With rev-vdW-DF2, we obtain for Nb8Hf (I4/mmm) a near-Fermi-level density of states (DOS, window half-width ≈ 0.2 eV) of 1.502 states/eV per atom.

Calculations on HoMo6S8 (R-3) with DFT-r2SCAN yield a bulk resistivity times mean free path along the axis where the product is largest of 99.3 ×10⁻¹⁶ Ω m².

Calculations on Au4Zn5Al (C2/m) with DFT-r2SCAN yield an elastic tensor component C46 of -3.8 GPa.

With r²SCAN+U, we obtain for CsF6NiPd (C2) a magnetization M of 0.33 μB/atom.

With DFT-r2SCAN, we obtain for Cr2O8PbSr (P-3m1) an energy above hull (E_hull) of 74 meV per atom, a cohesive energy of 4.94 eV/atom, a theoretical density of 4.18 g cm⁻³ and a ΔE_f with SOC of -2.055 eV/atom.

Calculations on O3SnTa (C2) with DFT-HSE06 yield a computed direct gap E_g^dir of 0.11 eV and a computed SOC-corrected band gap of 0.00 eV.

With DFT-r2SCAN, we obtain for VNi6Si (P4/mmm) (remark: the magnetic order is undecided) a largest atom-resolved magnetic moment of 0.37 μB, a magnetic polarization J of 0.06 T, a magnitude of the spin polarization at the Fermi level of 44 % and a FM stabilisation energy against the most favourable competing order of 2 meV per magnetic atom.

With r²SCAN+U, we obtain for BCu8Nb4O32Sr8Y3 (P1) a largest atom-resolved magnetic moment of 0.60 μB, a magnetic polarization J of 0.00 T and a FM stabilisation energy against the most favourable competing order of -150 meV per magnetic atom.

Calculations on Hf2SiAsTe2 (P-4m2) with r²SCAN+rVV10 yield a G of 36.7 GPa, a tensile modulus of 88.8 GPa, a Poisson's ratio of 0.21, a theoretical density of 8.63 g cm⁻³, a B of 40.8 GPa and a universal elastic anisotropy index of 2.4.

Calculations on thorium monocarbide (C2/m) with DFT-r2SCAN yield a G of 64 GPa and a tensile modulus of 158 GPa.

With GW (G₀W₀@r²SCAN), we obtain for gunningite (ZnSO4·H2O) a computed direct gap E_g^dir of 8.11 eV, a quasiparticle renormalization factor Z at the VBM of 0.81, a quasiparticle residue at the bottom of the conduction band of 0.86, a computed SOC-corrected band gap of 8.11 eV and a computed smallest same-k valence-to-conduction gap with SOC of 8.11 eV.

Calculations on monoclinic cesium tin chloride with DFT-HSE06 yield a computed energy gap of 3.61 eV. Measurements on it find an optical gap of 3.33 eV (at room temperature, by UV-visible absorption spectroscopy, on a powder).

With DFT-r2SCAN, we obtain for CuScS2 (Pnma) a bandgap (r2SCAN, SOC not included) of 1.40 eV. In the lab, CuScS2 (P3m1) shows a band gap of 2.05 eV (powder, diffuse reflection spectroscopy).

Calculations on AsF2K5O4 (Amm2) with DFT-r2SCAN yield an E_f of -2.20 eV/atom.

Calculations on the NTi3Zn2 (001) surface (P4132) (6.8 Å thick) with DFT (LDA) yield a work function φ of 3.79 eV.

With r²SCAN+U, we obtain for CoF6KRb2 (C2/m) (remark: has imaginary modes; without LO-TO splitting) an ω_max(Γ) of 530 1/cm.

Calculations on low-temperature germanium disulfide (Fdd2) (T = 600 K) with r²SCAN+rVV10 yield a phonon thermal conductivity of 0.60 W m-1 K-1, a κ_lat without phonon-isotope scattering of 0.60 W m-1 K-1, a lattice thermal conductivity at a crystallite size of 100 nm of 0.55 W m-1 K-1, a lattice thermal diffusivity (D_lat) of 0.38 mm²/s, a C_V of 1.58 MJ/(m³ K) and an anharmonic linewidth/frequency (heat-capacity-weighted, %) of 6.2.

Calculations on F7K3La (Cm) with DFT-r2SCAN yield an average volume per atom of 19.1 Å³ per atom.

Calculations on Ca3S7Sn2 (Ima2) with DFT-HSE06 yield a computed energy gap of 3.14 eV.

With DFT-r2SCAN, we obtain for CrMgRu2 (P4/mmm) a mean Mg Bader volume of 5.0 Å³, a mean Cr Bader volume of 9.5 Å³ and a mean Ru Bader volume of 20.3 Å³.

Calculations on a neutral Al interstitial in Hf2AlN (R-3m) (28-atom cell, from the pure elements) with PET-OMAD-S (machine-learned potential) yield a formation energy of 1.94 eV.

With MS0, we obtain for Ta3Te8W (P-6m2) (at a pressure of 4 GPa) a near-Fermi-level density of states (DOS, window half-width ≈ 0.4 eV) of 0.573 states/eV per atom.

With DFT-r2SCAN, we obtain for IrPd4Zn5 (P4/mmm) a reflectivity (450 nm) of 48 %, a reflectivity (550 nm) of 56 %, a reflectivity (633 nm) of 61 % and a reflectivity (650 nm) of 61 %.

Calculations on Br2Cl4Rb2Ru (I4/mmm) with r²SCAN+rVV10 shifted to the HSE06 gap yield a static index of refraction (electronic only) of 2.04, a high-frequency dielectric constant of 4.15, a refractive index at a wavelength of 589 nm of 1.90, an optical anisotropy Δn in the long-wavelength limit of 0.124, a birefringence at 589 nm of 0.760 and a photon energy at which the direct absorption coefficient reaches 1 μm⁻¹ of 1.83 eV.

Calculations on LaVO2(IO3)4·H2O (P21) with DFT-r2SCAN yield an energy above hull (E_hull) of 0.0 meV per atom, a cohesive energy of 3.80 eV/atom, a theoretical density of 4.82 g cm⁻³ and a ΔE_f with SOC of -1.142 eV/atom.

With DFT-r2SCAN, we obtain for AcO4RbSi (P21/m) a rubidium electric field gradient (V_zz) of 4.34 ×10²¹ V/m², an electric field gradient asymmetry η at the rubidium nucleus of 0.29, an abs(C_Q) for Rb of 14.0 MHz, a highest NQR transition frequency for Rb of 7.11 MHz, an actinium electric field gradient (V_zz) of -26.7 ×10²¹ V/m² and an electric field gradient asymmetry η at the actinium nucleus of 0.41.

With DFT-r2SCAN, we obtain for the interface between Y3Si5 and ZnTe(001) a γ_int of 0.06 J/m2.

Calculations on C4H10BClN2O (P-1) with DFT-HSE06 yield a computed direct gap E_g^dir of 6.97 eV and a computed SOC-corrected band gap of 6.86 eV.

Calculations on Ca2Ni2Zn (Immm) with BLYP yield a near-Fermi-level density of states (DOS, window half-width ≈ 0.4 eV) of 0.540 states/eV per atom.

With DFT-HSE06, we obtain for ZnTe (P6422) (+4.5% shear strain between [0001] and [1-100]) a wavenumber of the lowest-lying optical phonon at the Brillouin zone centre (negative if imaginary) of 50.35 1/cm.

Calculations on CaCrFeC2 (I-4m2) with DFT-r2SCAN yield a DOS at the Fermi level of 0.40 per eV per atom.

With a learned potential, harmonic, on a structure that the potential relaxed and DFT didn't, we obtain for AlCrO8V2 (P-1) a lowest Γ-point optical phonon frequency from a machine-learned potential (negative if imaginary) of 125 1/cm, a MLIP highest zone-center phonon frequency without the non-analytical correction of 961 1/cm, a MLIP-predicted frequency of the softest cell-doubling mode (negative for an unstable mode) of 79 1/cm, a largest imaginary phonon frequency from a machine-learning potential (given as negative, 0 if none) of 0 1/cm, a highest phonon frequency from a machine-learned interatomic potential of 1033 1/cm and an average vibrational frequency calculated with a machine-learned force field of 443 1/cm.